DFT results

HSE predicts that InGa2Se3 in Cmcm has a computed min. direct gap of 1.54 eV.
HSE predicts that YSbO4 in P2/c has a computed min. direct gap of 4.61 eV, a theoretical density of 5.99 g/cm^3 and an E_hull (compound itself excluded from the hull) of 24 meV per atom.
r2SCAN+rVV10 predicts that Rb2Sn2Po7 in P4/mbm has a computed min. direct gap of 0.39 eV.
When Cs2LiLaBr6 (elpasolite, Fm-3m) is measured, the density is 4.2 g/cm³ (single crystal, Ce-doped). HSE gives elpasolite Cs2LiLaBr6 in Fm-3m a computed min. direct gap of 5.39 eV, a theoretical density of 4.01 g/cm^3 and an E_hull (compound itself excluded from the hull) of 20 meV per atom.
In experiments on Cr2S3 (R-3), the band gap is 0.98 eV (powder, UV-Vis absorption). r²SCAN gives Cr2S3 in Fddd a computed min. direct gap of 0.64 eV.
HSE predicts that BeSiO3 in Ibam has a computed min. direct gap of 7.70 eV, a theoretical density of 2.66 g/cm^3 and an E_hull (compound itself excluded from the hull) of 24 meV per atom.
HSE gives half-Heusler TaRhSn a computed min. direct gap of 2.09 eV and a theoretical density of 11.58 g/cm^3.
r2SCAN+rVV10 gives Te2Br in C2/m a computed min. direct gap of 0.91 eV.